Task: estimate the DFT-HSE06 result for Mg2ZnO3 in P-3m1.
Answer: calculated min. direct gap 5.014 eV

Q: What does r2SCAN+rVV10 give for KMoBr<sub>4</sub> (potassium molybdenum bromide) in P2/c, no. 13?
A: The calculated E<sub>gap</sub> is 2.10 eV.

Q: What does r2SCAN+rVV10 give for Rb<sub>6</sub>HgS<sub>4</sub> (rubidium mercury sulfide) in P6<sub>3</sub>mc, no. 186?
A: The static dielectric constant is 7.5.

Task: estimate the DFT-r2SCAN result for CsPb2Ta3O10 in P4/mmm.
Answer: net magnetization 0.00 μB/atom

Task: estimate the DFT-r2SCAN result for YMgCu4 in F-43m.
Answer: crystallographic density D<sub>x</sub> 6.62 g/cm³, formation energy ΔE<sub>cp</sub> relative to the most competing phases -38 meV/atom, energy of cohesion 3.79 eV per atom and density of states at the Fermi level 0.39 per eV per atom

Task: estimate the DFT-PBE result for LiBeH<sub>3</sub> (lithium beryllium hydride) in C2/c, no. 15.
Answer: crystallographic density D<sub>x</sub> 0.80 g/cm³, formation energy ΔE<sub>cp</sub> relative to the most competing phases 17 meV/atom and energy of cohesion 2.64 eV per atom

Q: What does HSE06 multiphonon and radiative capture in SRH statistics give for the Sr center in 5-nm-thick Ga<sub>18</sub>In<sub>18</sub>N<sub>36</sub>?
A: The log₁₀ τ<sub>SRH</sub> is -8.83 s.

Task: estimate the PBEsol+D3(BJ) result for Ca<sub>2</sub>ZnP<sub>2</sub> (calcium zinc phosphide) in I4/mmm, no. 139.
Answer: c<sub>11</sub> 93.87 GPa, c<sub>12</sub> 39.21 GPa, c<sub>13</sub> 5.03 GPa, c<sub>33</sub> 113.2 GPa and c<sub>44</sub> -5.95 GPa

Task: estimate the DFT-PBE result for K3Sb4As3 in P-3.
Answer: formation energy ΔE<sub>cp</sub> relative to the most competing phases 29 meV/atom

Q: What does DFT-r2SCAN give for intermetallic CoAl<sub>5</sub> in P2/m, no. 10?
A: The softest optical mode frequency at q = 0 (negative if unstable) is 115.7 cm-1.

Q: What does DFT-r2SCAN give for BaZnGe in I41md?
A: The crystallographic density D<sub>x</sub> is 5.59 g/cm³, the formation energy ΔE<sub>cp</sub> relative to the most competing phases is 82 meV/atom, the energy of cohesion is 2.98 eV per atom and the density of states at the Fermi level is 0.16 per eV per atom.

Task: estimate the DFT-PBE result for BaZrB<sub>2</sub>O<sub>6</sub> in R-3, no. 148.
Answer: net magnetization 0.00 μB/atom

Task: estimate the AM05 result for GeSiCSn in P3m1.
Answer: mean density of states in a window of roughly ±0.4 eV centred on E<sub>F</sub> 0.087 states/eV per atom

Task: estimate the r2SCAN+rVV10 result for Cs<sub>3</sub>BiSe<sub>3</sub> (cesium bismuth selenide) in P2<sub>1</sub>3, no. 198.
Answer: crystallographic density D<sub>x</sub> 4.79 g/cm³, formation energy ΔE<sub>cp</sub> relative to the most competing phases -57 meV/atom and energy of cohesion 3.01 eV per atom

Task: estimate the DFT (LDA) result for ZrPd<sub>2</sub>Si<sub>2</sub> (zirconium palladium silicide) in I4/mmm, no. 139.
Answer: mean density of states in a window of roughly ±0.2 eV centred on E<sub>F</sub> 0.534 states/eV per atom

Task: estimate the r2SCAN+rVV10 result for KF in Fm-3m.
Answer: atomic volume 18.4 Å³/atom
As measured, it has a volume of 19.11 Å³/atom (diffraction).